Compound & Symmetry & System & Theory & Atomic volume [Å³/atom] & measured \\
\hline
orthorhombic AlAs$_{2}$Cs$_{2}$Li & No. 72 & - & optB86b-vdW & 28.5 & - \\
orthorhombic O$_{7}$P$_{2}$PdSr & No. 74 & - & r2SCAN & 13.6 & - \\
monoclinic Ba$_{2}$CdGa$_{2}$O$_{6}$ & No. 12 & - & BEEF-vdW & 17.1 & - \\
matlockite-type BrCeO & - & - & r2SCAN+rVV10 & 20.7 & - \\
orthorhombic As$_{9}$Ba$_{7}$Ga$_{4}$ & No. 59 & - & r2SCAN+rVV10 & 29.3 & - \\
monoclinic La$_{7}$O$_{12}$Y & No. 6 & - & MACE-MPA-0 (machine-learned potential) & 15.7 & - \\
Ca3Pd7Al2 & R-3m & - & r2SCAN & 18.4 & - \\
8H hexagonal perovskite Ba$_{4}$LiO$_{12}$Ta$_{3}$ & - & - & PBE & 14.2 & volume 13.91 Å³/atom (diffraction) \\
monoclinic Ag$_{2}$Ca$_{3}$Ge$_{4}$ & No. 12 & - & MACE-MPA-0 (machine-learned potential) & 22.8 & - \\
RePtBe4 & F-43m & - & r2SCAN & 10.0 & - \\
Sr0.25Ba0.75WO4 & I41/a & random alloy & r2SCAN & 16.3 & - \\
orthorhombic Ba$_{4}$Fe$_{2}$O$_{11}$Y$_{2}$ & No. 26 & - & r2SCAN+U & 15.7 & volume 15.66 Å³/atom (diffraction) \\
tetragonal AgF$_{4}$K & No. 140 & - & r2SCAN & 16.4 & volume 16.17 Å³/atom (diffraction) \\
hexagonal CoS & No. 176 & - & r2SCAN & 18.6 & CoS (P63/mmc): volume 12.66 Å³/atom (diffraction) \\
cubic Ba$_{2}$CeO$_{6}$Tc & No. 225 & - & r2SCAN & 15.2 & - \\
Pb$_{0.733}$Ag$_{0.267}$Te & No. 225 & randomly substituted solid solution & r2SCAN+rVV10 & 31.4 & - \\
monoclinic Mn$_{2}$Te$_{6}$TiTl$_{2}$ & No. 12 & - & r2SCAN+rVV10 & 30.0 & - \\
NbPd8 & I4/mmm & - & r2SCAN & 15.1 & - \\
monoclinic O$_{3}$S & No. 14 & - & r2SCAN+D3(BJ) & 12.6 & volume 13.78 Å³/atom (diffraction) \\
monoclinic Eu$_{2}$O$_{6}$S & No. 15 & - & r2SCAN+D3 & 12.3 & volume 12.36 Å³/atom (diffraction) \\
Mo10CuRhAl4 & I-42m & - & r2SCAN & 15.0 & - \\
tetragonal Ga$_{2}$YZn$_{6}$ & No. 123 & - & r2SCAN & 16.3 & - \\
orthorhombic BiCl$_{3}$ & No. 62 & - & r2SCAN+rVV10 & 26.0 & BiCl3 (Pna21): volume 27.58 Å³/atom (diffraction) \\
tetragonal ordered CuGe$_{0.5}$Si$_{0.5}$As$_{2}$ & No. 121 & - & r2SCAN & 20.6 & - \\
GdVO4 & I41/amd & - & RPBE & 14.5 & volume 13.63 Å³/atom (diffraction) \\
tetragonal GeMoSi$_{3}$Ti & No. 99 & - & r2SCAN & 14.1 & - \\
orthorhombic ordered Ta$_{0.5}$Nb$_{0.5}$VN$_{2}$ & No. 25 & - & r2SCAN+SOC & 9.7 & - \\
orthorhombic AlGaN$_{3}$Sc & No. 44 & (001) in-plane biaxial strain of -3% & PBEsol & 9.3 & - \\
spinel CuS$_{4}$V$_{2}$ & - & - & r2SCAN & 17.1 & - \\
trigonal Fe$_{2}$Mg$_{2}$O$_{9}$Tc$_{2}$ & No. 165 & - & r2SCAN & 10.4 & - \\
LiScTaCoCu2Al3 & Pm & - & PBEsol & 14.8 & - \\
trigonal AlFeMn$_{7}$Ta$_{3}$ & No. 156 & - & r2SCAN & 13.6 & - \\